Within r2SCAN+rVV10 with HSE06 band edges, Zr at the Sc position in orthorhombic ScInS₃ (Cmc2₁, orthorhombic) (under the most favorable growth conditions for the defect) is found to have a defect formation energy of the +1 charge state for EF at the valence band edge of -1.18 eV, a defect formation energy of the 0 charge state for EF at the valence band edge of 0.78 eV and a defect formation energy of the -1 charge state for EF at the valence band edge of 2.81 eV.
CaMg14TiO16 (P4/mmm) was studied in r2SCAN+U shifted to the HSE06 gap, where its index of refraction at 589 nm for light polarized perpendicular to the c-axis equals 1.79 and its c-axis refractive index at 589 nm equals 1.81.
monoclinic Ba₃Cu₄Si₄ (C2/m, monoclinic) was studied in DFT (r2SCAN), where its plasma frequency ωp equals 2.84 eV, its square root of the mean-square Fermi velocity equals 3.51 ×10⁵ m/s, its ρλ equals 22.5 ×10⁻¹⁶ Ω m², its ħω_p,min equals 2.53 eV, its Drude plasma energy (maximum over directions) equals 3.37 eV and its best-axis ρλ equals 16.2 ×10⁻¹⁶ Ω m².
Within r2SCAN+D4, orthorhombic LaBiO₂I₂ (Pmma, orthorhombic) is found to have a G of 20 GPa and a Young's modulus E of 49 GPa.
Within hybrid DFT (HSE06), orthorhombic Al₂SnO₄F₂ (Pnma, orthorhombic) is found to have a computed electronic band gap of 4.95 eV.
tetragonal Li₂MnTiO₄ (I-4m2, tetragonal) was studied in r2SCAN+U, where its per-atom electron population of the occupied Mn(3d) states equals 5.2, its barycentre of the filled part of the Mn 3d band referenced to the valence band edge Ev equals -2.74 eV, its per-atom electron population of the occupied Ti(3d) states equals 1.9, its barycentre of the filled part of the Ti 3d band referenced to the valence band edge Ev equals -5.23 eV, its per-atom electron population of the occupied O(2p) states equals 5.1 and its barycentre of the filled part of the O 2p band referenced to the valence band edge Ev equals -4.32 eV.
Within r2SCAN+rVV10, rhombohedral KTbTeSe (R3m, rhombohedral) is found to have an energy separation ΔE to the next valence band of 0.00 eV.
Within r2SCAN+rVV10, orthorhombic Ba₂GaAsTe₅ (Pnma, orthorhombic) is found to have a stiffness coefficient c44 of 26.3 GPa, a stiffness coefficient c55 of 12.1 GPa and a stiffness coefficient c66 of 11.7 GPa.
Within DFT (r2SCAN), triclinic BaCu₂P₂S₆ (P-1, triclinic) is found to have a Cu quadrupolar coupling magnitude of 14.9 MHz, a highest zero-field quadrupole resonance frequency of the Cu nuclei of 7.88 MHz, a main component Vzz of the EFG tensor at P of -1.14 ×10²¹ V/m² and an asymmetry parameter of the electric field gradient at P of 0.94.
A neutral O vacancy (next to 1 Mn and 2 Sc) in Sc2MnTeO8 (Cmmm) (24-atom cell) was studied in GW (G0W0 from r2SCAN), where its computed maximum bandgap in the neighbourhood of the Fermi energy equals 2.385 eV and its computed gap between the highest occupied and lowest unoccupied levels equals 2.385 eV.
Within DFT (r2SCAN), hexagonal Y₃Pt₂Zn₃ (P-62m, hexagonal) is found to have an absorption cross section per particle volume (C_abs/V) for a small sphere immersed in water, 400 to 700 nm of 22 μm²/μm³ and an absorption cross section per particle volume (C_abs/V) for a small sphere immersed in water, 700 to 1350 nm of 4.9 μm²/μm³.
Within DFT (r2SCAN), rhombohedral Co₃Si₆H (R-3m, rhombohedral) is found to have a density of 4.46 g/cm³, a cohesive energy (E_coh) of 4.70 eV atom⁻¹ and a DOS at EF of 0.244 per eV per atom.
Within hybrid DFT (HSE06), Li at the Sr position in monoclinic Sr₄BiI₅ (C2/m, monoclinic) (lattice site 4i, frac. coords [0.5, 0, 0.76]) (remark: further charges may be stable) is found to have a charge-state transition level (0/−) referenced to the VBM of 0.31 eV and a charge-state transition level (0/−) under the CBM of 1.68 eV.
Within DFT-LDA, tetragonal SrNi₂Si₂N (I4/mmm, tetragonal) (+3% uniaxial strain parallel to [100]) is found to have a mean density of states in a window of roughly ±0.2 eV centred on EF of 0.335 states/eV per atom, a strain energy Es of 4.793 meV per atom and a uniaxial stress (tension positive) of 3.779 GPa.
monoclinic Sr₂Pt₆SiSb (C2/m, monoclinic) was studied in DFT (r2SCAN), where its stiffness coefficient c11 equals 148 GPa, its stiffness coefficient c12 equals 85.2 GPa, its stiffness coefficient c13 equals 88.9 GPa, its stiffness coefficient c22 equals 173 GPa, its stiffness coefficient c23 equals 72.6 GPa and its stiffness coefficient c33 equals 155 GPa.
Zn4Ga5Al2 (C2/m) was studied in DFT (r2SCAN), where its formation energy from the elements equals 0.10 eV atom⁻¹.
Experiment gives YbVO4 (I41/amd) a band gap of 3.79 eV (optical absorption). zircon-type YbVO₄ was studied in hybrid DFT (HSE06), where its computed Eg (direct) equals 4.49 eV.
Negative charge carriers (e⁻) in trigonal P (P-3m1, trigonal) was studied in r2SCAN with spin–orbit coupling (remark: The undoped crystal's own electrons and holes change the coefficient by 10 μV/K or more up to 10¹⁹ per cm³ at 600 K and up to 10²⁰ at 900 K, and the second set's often at heavier doping and lower temperature too. Those values hang on the gap, and on giving electrons and holes the same relaxation time. r2SCAN usually makes a gap too narrow. HSE06 gives these bands a gap of 0.81 eV), where its absolute Seebeck coefficient S(T = 900 K) at doping level N = 1e+18 cm⁻³ equals -139 μV K⁻¹, its absolute Seebeck coefficient S(T = 900 K) at doping level N = 1e+19 cm⁻³ equals -187 μV K⁻¹, its absolute Seebeck coefficient S(T = 900 K) at doping level N = 1e+20 cm⁻³ equals -278 μV K⁻¹ and its absolute Seebeck coefficient S(T = 900 K) at doping level N = 1e+21 cm⁻³ equals -140 μV K⁻¹.
Within DFT (r2SCAN), triclinic La₅In₃S (P-1, triclinic) is found to have a magnetization of 0.027 T and a DOS spin polarization at EF of 10 %.
orthorhombic SnSi₃ (Pmmn, orthorhombic) (ε_biax = -2.25% in the (010) plane, all other strains zero) was studied in hybrid DFT (HSE06), where its lowest zone-centre optic mode frequency (negative when imaginary) equals 73.81 cm^-1.
Within DFT (r2SCAN), hexagonal Sc₃RuRh₂Ga₃ (P-62m, hexagonal) is found to have a Ru quadrupolar coupling magnitude of 79.9 MHz, a highest zero-field quadrupole resonance frequency of the Ru nuclei of 24.0 MHz, a main component Vzz of the EFG tensor at Rh of 9.32 ×10²¹ V/m², an asymmetry parameter of the electric field gradient at Rh of 0.00, a main component Vzz of the EFG tensor at Ga of 5.01 ×10²¹ V/m² and an asymmetry parameter of the electric field gradient at Ga of 0.74.
chalcopyrite ZnGeP2 (I-42d) was studied in DFT (PBE), where its C33 equals 119 GPa, its C44 equals 62.8 GPa and its C66 equals 61.8 GPa.
orthorhombic CuNiPt₂O₆ (Cmmm, orthorhombic) was studied in r2SCAN+U, where its Cu spin moment magnitude (with SOC) equals 0.69 μB.
cubic Y₃Sb₅O₁₂ (I-43m, cubic) was studied in DFT (r2SCAN) (remark: signs depend on the cell's orientation), where its piezoelectric strain coefficient d14 equals 6.2 pC/N.